monoclinic Cr1 O6 Pb3 [P2_1, #4] by HSE06 → theoretical electronic band gap 2.66 eV
NaMnSe2 [I-4m2] by PET-OMat-S (machine-learned potential) → bulk modulus 33 GPa
Tl2Fe3S4 [C2/m], neutral Fe-on-Tl antisite, 36-atom cell, from the pure elements by PBEsol (remark: doubtful: the cells may be in different spin or electronic states, so their differences needn't come from the stated change) → defect formation energy 2.06 eV
monoclinic sodium carbodiimide [C2/m, #12], at 300 kelvin by r2SCAN → 100 × F_cubic/F_harmonic at classical thermal displacements 18
tetragonal Cu2 Rh1 Sc1 [P4/mmm, #123] by r2SCAN → Cu–Cu nearest-neighbor distance 2.63 Å, minimum scandium–rhodium bond distance d_min 2.63 Å
tetragonal Rh3 W1 Zn2 [P4/mmm, #123] by r2SCAN → partial DOS of W 5d states at EF per eV and W atom 0.80, partial DOS of Rh 4d states at EF per eV and Rh atom 0.61, partial DOS of Zn 3d states at EF per eV and Zn atom 0.021
monoclinic Ag1 Mn4 O8 [Cm, #8], temperature: 300 by Boltzmann equation in the hybrid HSE06 → mode-averaged phonon linewidth normalized by frequency at 300 K with the HSE06 hybrid functional 2.1 %, proportion of lattice thermal conductivity due to interband phonon tunnelling at 300 K (Boltzmann transport, HSE06) 2.06 %
orthorhombic Ga6 Hf1 V6 [Immm, #71] by r2SCAN → ΔEf -0.28 eV per atom
BiThNSe2 [P4/nmm] by r2SCAN+rVV10 → ΔEf -1.32 eV per atom
tetragonal In4 Mg1 Y5 [P4/mmm, #123] by r2SCAN → hyperbolic bandwidth 0.00 eV, absorptive part ε2 of the interband dielectric function averaged from 800 to 2500 nm 31
triclinic Cr1 F5 Fe1 [P-1, #2] by r2SCAN+U (remark: has imaginary modes; without LO-TO splitting) → top zone-centre optical mode 712 cm^-1
hexagonal Ge3 V5 [P6_3/mcm, #193], -1% strain applied along the [1-100] axis by r2SCAN (remark: doubtful) → mean transverse strain ε_trans 0.255 %
monoclinic Al2 Cu1 Na1 Te4 [C2/m, #12] by r2SCAN → D_calc 4.38 g/cm^3, decomposition energy (negative if stable) 60 meV per atom, crystal binding energy relative to isolated atoms 3.23 eV per atom
h-yttrium indate, (10-10) facet by r2SCAN → surface energy γ 1.23 J/m2
orthorhombic Cu2 S2 Se1 Si1 [Imm2, #44], substitutional aluminum impurity at the silicon site (AlSi) by r2SCAN with HSE06 band edges → acceptor ionization energy (0/1-) 0.06 eV, (0/1-) thermodynamic transition level below the conduction band edge 1.21 eV
2H-ScCuO2 [P63/mmc], +1.12% shear strain between [0001] and [11-20] by sX-LDA → theoretical electronic band gap 4.16 eV [lab value: unstrained ScCuO2 (phase not stated): optical gap 3.3 eV]
orthorhombic La3 N1 Te3 [Pnma, #62] by HSE06 → total magnetic moment per atom 0.00 Bohr magnetons per atom
β-Ge3N4 [P63/m] by r2SCAN → lattice vibrational free energy at 50 K 88 meV per atom, lattice vibrational free energy at 100 K 88 meV per atom, lattice vibrational free energy at 200 K 81 meV per atom, lattice vibrational free energy at 298 K 69 meV per atom, lattice vibrational free energy at 600 K -1 meV per atom, lattice vibrational free energy at 1000 K -145 meV per atom
Hg3MnS2F6 [P-3m1] by r2SCAN+U+rVV10 → E_hull 50 meV per atom, D_calc 6.54 g/cm^3, E_form (SOC) -1.605 eV per atom
orthorhombic In3 Pd1 Sr4 [Pmm2, #25] by r2SCAN → atomic volume 34.0 Å3/atom
SrLaAgSe2S [Cmcm], S vacancy, in the growth that favours it most by r2SCAN+rVV10 with HSE06 band edges (remark: further charges may be stable) → formation energy E_f of the defect with charge +2 for a Fermi level at the top of the valence band 1.34 eV, formation energy E_f of the defect with charge +1 for a Fermi level at the top of the valence band 2.13 eV, formation energy E_f of the defect with charge 0 for a Fermi level at the top of the valence band 2.91 eV
monoclinic calcium closo-dodecaborate [C2/c, #15] by r2SCAN → dE_g/dP 116 meV/GPa, theoretical slope of Eg versus the natural logarithm of volume -2.48 eV, theoretical derivative of the smallest direct gap with respect to ln V -2.59 eV, incompressibility K 21.4 GPa
orthorhombic Cd2 Ge1 P4 [Pnma, #62], (100) facet by r2SCAN → surface energy γ 0.60 J/m2
tetragonal Al3 As2 Cu1 Se2 [P-4m2, #115], (001) facet by r2SCAN → surface ionization energy 6.00 eV
monoclinic Cl6 Pu1 V1 [C2/m, #12] by r2SCAN+U+rVV10 → electron occupation of the 6d subshell per plutonium atom 1.9, electron occupation of the 5f subshell per plutonium atom 5.1, band center ε_5f − EF of occupied Pu states -1.31 eV, electron occupation of the 3d subshell per vanadium atom 3.4, band center ε_3d − EF of occupied V states -2.33 eV, electron occupation of the 3p subshell per chlorine atom 5.4
Co2IrPd [R-3m] by r2SCAN → saturation magnetisation μ_0M_s 1.11 T, spin polarization of the density of states at the Fermi level -72 %
rock-salt calcium monotelluride by r2SCAN → atomic volume 32.5 Å3/atom [lab value: volume 31.93 Å³/atom (diffraction)]
KAgCl2 [Cmcm] by r2SCAN+rVV10 → theoretical direct gap Eg^dir 2.78 eV
tetragonal As2 Eu1 Pt2 [P4/nmm, #129] by r2SCAN → theoretical electronic band gap 0.00 eV
triclinic C20H30MnN16O4S2 [P-1, #2] by r2SCAN+rVV10 → avg. Bader charge (Mn) 1.56 e, avg. Bader charge (C) 0.57 e, avg. Bader charge (O) -0.50 e, avg. Bader charge (N) -0.87 e, avg. Bader charge (H) 0.09 e, avg. Bader charge (S) 0.17 e
inverse trirutile Cr2WO6 by r2SCAN+U (remark: without LO-TO splitting) → top zone-centre optical mode 861 cm^-1
tetragonal Rh4 Si1 Zn2 Zr1 [P4/mmm, #123] by r2SCAN → C11 312 GPa, C12 145 GPa, C13 176 GPa, C33 267 GPa, C44 88.7 GPa, C66 121 GPa